Rh5Zn in P4/mmm by hybrid DFT (HSE06) → cell volume per atom 13.5 Å^3/atom
Sr3Pd7Cu2 in R-3m, pressure: 2.5 GPa by hybrid DFT (HSE06) → cell volume per atom 18.6 Å^3/atom
PtTi in P2_13 by PET-OMat-S (machine-learned potential) → cell volume per atom 16.3 Å^3/atom; vs measured: PtTi (Pm-3m): volume 16.26 Å³/atom (diffraction)
CSbO3 in R-3m by r2SCAN+D3(BJ) → cell volume per atom 12.8 Å^3/atom
Cd2RuCl6 in C2/m by r2SCAN+rVV10 → cell volume per atom 23.0 Å^3/atom
Ca2Ni12Ge7 in P-6 by DFT (r2SCAN) → cell volume per atom 13.5 Å^3/atom
KH in R3m by DFT (PBEsol) → cell volume per atom 21.9 Å^3/atom; vs measured: KH (Fm-3m): volume 23.15 Å³/atom (diffraction)
V5Mo2Ir in I4/mmm by DFT (r2SCAN) → cell volume per atom 13.8 Å^3/atom
Ba2Mg15In2 in R-3m by DFT (r2SCAN) → cell volume per atom 26.2 Å^3/atom
Rb2KYbF6 in P2_1/c by DFT (r2SCAN) → cell volume per atom 19.4 Å^3/atom
Ag3Zn in Fm-3m, spin-paired calculation by r2SCAN+rVV10 → cell volume per atom 16.2 Å^3/atom
ordered Hf0.5Ti0.5O2 in C2/c by DFT (r2SCAN) → cell volume per atom 10.5 Å^3/atom
YBi2Cu2O4S2 in I4/mmm by r2SCAN+rVV10 → cell volume per atom 15.7 Å^3/atom
TiC (titanium(IV) carbide) in P6_3/mmc, pressure: 2 GPa by BLYP → cell volume per atom 11.0 Å^3/atom; vs measured: TiC (Fm-3m) at ambient pressure: volume 10.13 Å³/atom (diffraction)
RePdP2 in Pmn2_1 by r2SCAN+rVV10 → cell volume per atom 14.4 Å^3/atom
W4Mo3 in R-3m, (0001)-plane biaxial strain: +2.4% by PET-MAD-S 1.6 (machine-learned potential) → cell volume per atom 16.3 Å^3/atom
Pb3SnSe2Te2 in Cm by DFT (r2SCAN) → cell volume per atom 31.7 Å^3/atom
La4NiPt3Sn2 in Cm by DFT (PBEsol) → cell volume per atom 23.8 Å^3/atom
Ga4Al2PSb5 in P3m1, +2.25% axial strain in the [1-100] direction by vdW-DF2 → cell volume per atom 31.2 Å^3/atom
Zr4RhZn in I422 by DFT (r2SCAN) → cell volume per atom 19.7 Å^3/atom
FeSi-type RuGe by BEEF-vdW → cell volume per atom 14.7 Å^3/atom
LaZnGe3 in I-4m2 by DFT (PBEsol) → cell volume per atom 20.6 Å^3/atom
Pd4InAl3 in R-3m by DFT (r2SCAN) → cell volume per atom 15.1 Å^3/atom
K9O2Br3F in P-3m1 by r2SCAN+rVV10 → cell volume per atom 28.6 Å^3/atom